r²SCAN gives ThMnNi4 (Cccm) an E_form of -0.36 eV atom⁻¹.

r²SCAN gives LaNi2P2 (I4/mmm) an average DOS within approximately ±0.2 eV of the Fermi level of 0.391 states/eV per atom, a polarization-averaged intraband plasma energy of 4.040 eV, an in-plane Drude plasma frequency of 3.875 eV, a Drude ħω_p (c-axis component) of 4.353 eV, a mean ρ_0 × λ over crystal directions of 15.59 10⁻¹⁶ Ω m² and a ρλ perpendicular to the c-axis of 17.23 10⁻¹⁶ Ω m².

r²SCAN predicts that Na2BeSiO4 (Pmn2_1) has a V/N of 10.7 A^3/atom. Measurements on Na2BeSiO4 (Pca21) find a volume of 10.51 Å³/atom (diffraction).

r²SCAN+rVV10 gives CaSc3Zn8 (Pmmm) a V/N of 17.6 A^3/atom.

PBE+D3(BJ) predicts that a 2D sheet of CdBiO2Cl (P2_1/m) (1 ML) has a cleaving energy of 0.80 J m⁻².

GGA-PBE predicts that LaVSe3 (Cmcm) has a largest site-resolved magnetic moment of 1.34 Bohr magnetons, a magnetization of 0.00 T, an unsigned degree of spin polarisation at E_F of 0.0 % and a lowest energy among non-FM spin configurations, referenced to FM of -63 meV per magnetic atom.

r²SCAN predicts that WRuSi (F-43m) (remark: doubtful) has an average DOS within approximately ±0.2 eV of the Fermi level of 0.055 states/eV per atom.

r²SCAN+D4 gives SbOI (Pnma) a net spin moment of 0.00 μ_B/atom.

r²SCAN+U predicts that Na2TiCl6 (P-31c) has a V/N of 25.0 A^3/atom.

PBEsol, at 300 K with vibrations predicts that Th3Si2 (P4/mbm) has a PBEsol volume at 300 K including vibrational effects of 24.91 A^3/atom. As measured, it has a volume of 25.50 Å³/atom (diffraction).

r²SCAN gives Hf3Ga (P6_3/mmc) a crystallographic density D_x of 12.62 g/cm^3, a decomposition energy ΔE_d (compound minus competing phases) of 112 meV per atom, a cohesive energy per atom of 5.72 eV atom⁻¹ and a N(E_F) of 0.61 per eV per atom.

PET-OMAD, quasi-harmonic to first order, on a structure that the potential relaxed and DFT didn't gives AgZnIn4 (I422) an orientationally averaged coefficient of linear thermal expansion α at 300 K from a machine-learned interatomic potential of 33.7 10⁻⁶/K, a lattice thermal expansion coefficient (1/a)(da/dT) at 300 K with an ML potential of 50.5 10⁻⁶/K, a MLIP-predicted axial thermal expansion coefficient α_b at 300 K of 50.5 10⁻⁶/K and a coefficient of linear thermal expansion parallel to c at 300 K (machine learning force field) of -0.1 10⁻⁶/K.

r²SCAN gives ScZrMoTc3 (R3m) an E_form of -0.28 eV atom⁻¹.

HSE gives YHfN2F (Pna2_1) a computed band gap E_g of 3.56 eV.

r²SCAN predicts that Y2PdIn (Fm-3m) has a solar absorptivity of a planar surface of 49 %, a localized surface plasmon resonance quality factor −ε_1/ε_2 at 633 nm of 0.00, a reflectivity R(λ = 633 nm) of 42 %, a visible light transmission (VLT) at 10 nm film thickness of 43 %, a 633 nm reflectivity contrast between light polarizations of 0 points and a ⟨ε_2^inter⟩ (λ = 800–2500 nm) of 15.1.

HSE predicts that Cu2(CO3)Br2 (C2) has a largest site-resolved magnetic moment of 0.69 Bohr magnetons and a magnetization of 0.00 T.

PET-OMAD-S (machine-learned potential) predicts that CaF2 (Fm-3m) has a V/N of 13.3 A^3/atom. Experimentally, it has a volume of 13.59 Å³/atom (diffraction).

r²SCAN gives CsSnBr3 (P4/mbm) a crystallographic density D_x of 4.17 g/cm^3, a decomposition energy ΔE_d (compound minus competing phases) of -6 meV per atom and a cohesive energy per atom of 2.95 eV atom⁻¹.

HSE predicts that FrLaO2 (Pna2_1) has a net spin moment of 0.00 μ_B/atom.

r²SCAN+rVV10 gives Mn2C6SbBr (P3m1) a largest site-resolved magnetic moment of 4.12 Bohr magnetons, a magnetization of 0.00 T, an unsigned degree of spin polarisation at E_F of 68 % and a lowest energy among non-FM spin configurations, referenced to FM of -197 meV per magnetic atom.

PET-OMat-S (machine-learned potential) predicts that Ti3Ta3Al2 (R32) has a lowest q = 0 optical phonon frequency ν_opt (minus sign if imaginary) of 78.45 cm-1.

r²SCAN predicts that Li2WO4·H2O (P1) has an E_form of -1.99 eV atom⁻¹.

r²SCAN gives AlAsO3 (Pnma) a crystallographic density D_x of 5.05 g/cm^3, a decomposition energy ΔE_d (compound minus competing phases) of 250 meV per atom and a cohesive energy per atom of 5.04 eV atom⁻¹.

r²SCAN+rVV10 gives HgAu2S2 (P4_12_12) a crystallographic density D_x of 9.52 g/cm^3 and a cohesive energy per atom of 3.04 eV atom⁻¹.